We ran HSE on BeAm2Si2O7 (space group P-421m, tetragonal) and found that its computed smallest direct gap is 1.57 eV.
When ilmenite-type sodium bismuthate is calculated with HSE, the computed smallest direct gap is 2.74 eV.
When LaGa3N4 (space group P3121) (no spin) is calculated with r²SCAN, the computed smallest direct gap is 2.02 eV.
We ran HSE on BaCr2S4 (space group Pmmn) and found that its computed smallest direct gap is 2.48 eV.
When bismuth antimonate (space group Cmcm, orthorhombic) is calculated with HSE, the computed smallest direct gap is 3.85 eV, the computed SOC-corrected band gap is 3.31 eV and the computed SOC-corrected minimum direct gap is 3.81 eV.
We ran HSE on Ge(TeO3)2 (space group P21/c, monoclinic) and found that its computed smallest direct gap is 5.47 eV and its computed SOC-corrected band gap is 5.32 eV.
We ran HSE on CsAgBeCl4 (space group P21/m, monoclinic) and found that its computed smallest direct gap is 5.13 eV and its computed SOC-corrected band gap is 5.02 eV.
We ran HSE on NaCu2ZrCl8 (space group P-1, triclinic) and found that its computed smallest direct gap is 1.01 eV.
When C9H20O4S2 (space group P-1, triclinic) is calculated with HSE, the computed smallest direct gap is 7.27 eV and the computed SOC-corrected band gap is 7.25 eV.
When RbLaZnSe3 (space group Cmcm, orthorhombic) is calculated with HSE, the computed smallest direct gap is 3.00 eV and the computed SOC-corrected band gap is 2.92 eV.
When FrNpSe2 (space group P63/mmc) is calculated with HSE, the computed smallest direct gap is 1.68 eV.
When ZnInTeI (space group R3m, rhombohedral) is calculated with r2SCAN+rVV10, the computed smallest direct gap is 1.44 eV.
When Cu2InAlSe3S (space group P1, triclinic) is calculated with HSE, the computed smallest direct gap is 1.59 eV and the computed SOC-corrected band gap is 1.58 eV.
We ran HSE on C7H11NO3S (space group Cc, monoclinic) and found that its computed smallest direct gap is 6.88 eV and its computed SOC-corrected band gap is 6.78 eV.
When Li2ZnGa2O5 (space group Cm, monoclinic) is calculated with HSE, the computed smallest direct gap is 2.89 eV, the volumetric mass density is 4.50 g/cm3 and the energy above the lowest-energy combination of other phases is 43 meV per atom.
We ran r²SCAN on KZnAlF6 (space group Pnma, orthorhombic) and found that its computed smallest direct gap is 5.90 eV.
We ran HSE on MnPaCl6 (space group P-31m, trigonal) and found that its computed smallest direct gap is 2.62 eV.
We ran HSE on Mg4(CN2)N2 (space group Pnma, orthorhombic) and found that its computed smallest direct gap is 3.23 eV and its computed SOC-corrected band gap is 3.23 eV.
When Tl5AcS4 (space group C2/m, monoclinic) is calculated with HSE, the computed smallest direct gap is 1.87 eV, the computed SOC-corrected band gap is 0.88 eV and the computed SOC-corrected minimum direct gap is 1.64 eV.
We ran HSE on KTlCu2Cl6 (space group R-3) and found that its computed smallest direct gap is 1.28 eV, its computed SOC-corrected band gap is 1.19 eV and its computed SOC-corrected minimum direct gap is 1.22 eV.
We ran r2SCAN+U+rVV10 on NaTl2TiCl6 (space group P-1, triclinic) and found that its computed smallest direct gap is 1.85 eV and its computed SOC-corrected band gap is 1.67 eV.
Measurements on Al2Te3 (hexagonal, P63mc) find a band gap of 2.3 eV. Measurements on Al2Te3 (wurtzite, P63mc) find an optical gap of 2.2 eV (300 K). When beta-aluminum telluride is calculated with r2SCAN+rVV10, the computed smallest direct gap is 2.18 eV and the computed SOC-corrected band gap is 1.96 eV.
When CaS (Fm-3m) is measured, the smallest direct gap is 5.3 eV and the band gap is 4.43 eV. We ran HSE on B1 calcium sulfide and found that its computed smallest direct gap is 4.32 eV and its computed SOC-corrected band gap is 3.38 eV.
When CsEuP4O12 (space group P21/c, monoclinic) is calculated with HSE, the computed smallest direct gap is 3.66 eV.
We ran HSE on Cs3PdCl7 (space group P4/mbm, tetragonal) and found that its computed smallest direct gap is 2.22 eV and its computed SOC-corrected band gap is 2.17 eV.
When Ca3MgTe4 (space group P4/mmm, tetragonal) is calculated with HSE, the computed smallest direct gap is 2.24 eV, the computed SOC-corrected band gap is 1.78 eV and the computed SOC-corrected minimum direct gap is 1.93 eV.
When Mn2F7 (space group P-1, triclinic) is calculated with r2SCAN+U+rVV10, the computed smallest direct gap is 2.68 eV.
We ran HSE on K3BP2 (space group C2/c, monoclinic) and found that its computed smallest direct gap is 2.60 eV.
When CsLi2CeCl6 (space group R-3, rhombohedral) is calculated with r2SCAN+U, the computed smallest direct gap is 2.16 eV.
We ran HSE on BiMo2F11 (space group Ibam, orthorhombic) and found that its computed smallest direct gap is 2.87 eV.
We ran HSE on C7H4IN (space group P21/c, monoclinic) and found that its computed smallest direct gap is 3.98 eV, its computed SOC-corrected band gap is 3.87 eV and its computed SOC-corrected minimum direct gap is 3.92 eV.
We ran HSE on CuRuO3F (space group P-1) and found that its computed smallest direct gap is 2.28 eV.